Simulation summary

| Crystal | Space group | Case | Method | Remark | Calculated band gap [eV] | measured |
|---|---|---|---|---|---|---|
| rhombohedral YC (yttrium monocarbide) | R-3m, rhombohedral | - | hybrid DFT (HSE06) | - | 0.00 | - |
| SrIrO3 | R-3 | - | hybrid DFT (HSE06) | - | 0.00 | SrIrO3 (Pnma): band gap = 0 eV (a metal, no gap) |
| In2Al5As4Bi3 | R3m | on the lattice of In2Al5As4Sb3 | HSE12 | - | 0.00 | - |
| monoclinic IrLaO4 | P21/c, monoclinic | - | DFT (r2SCAN) | - | 0.00 | - |
| BaAl2Si2 | Pnma | - | hybrid DFT (HSE06) | - | 0.00 | - |
| monoclinic HgLa2O4 | C2/m, monoclinic | - | hybrid DFT (HSE06) | - | 3.80 | - |
| Sc4S | R-3m | (10-11) surface, 11.7 Å film | DFT (PBEsol) | - | 0.00 | - |
| monoclinic C12H8CdN8 | C2/c, monoclinic | - | hybrid DFT (HSE06) | - | 3.32 | - |
| Sr2LaSbO6 | P21/c | - | hybrid DFT (HSE06) | - | 5.59 | - |
| MgSe4Tm2 spinel | - | - | hybrid DFT (HSE06) | 4f levels left out | 2.23 | - |
| hexagonal cadmium monosulfide | - | after r2SCAN+rVV10 structural relaxation | G0W0@HSE06 | - | 2.75 | band gap = 2.5 eV (298 K) |
| tetragonal AgInSe2 (AISe) | P42/m, tetragonal | +1% uniaxial deformation along [100] | DFT (r2SCAN) | - | 2.40 | unstrained AgInSe2 (I-42d): band gap = 1.18 eV |
| tetragonal AlHO3Sr2 | I4mm, tetragonal | P = 3 GPa | hybrid DFT (HSE06) | - | 5.29 | - |
| trigonal AlGaIn2SiTe4 | P-3m1, trigonal | - | hybrid DFT (HSE06) | - | 1.11 | - |
| cubic Mg2Sc | Fd-3m, cubic | - | hybrid DFT (HSE06) | - | 0.00 | - |
| rhombohedral BiIn3S2Te4 | R3m, rhombohedral | with the lattice vectors of BiSc3S2Te4 | DFT (LDA) | - | 0.00 | - |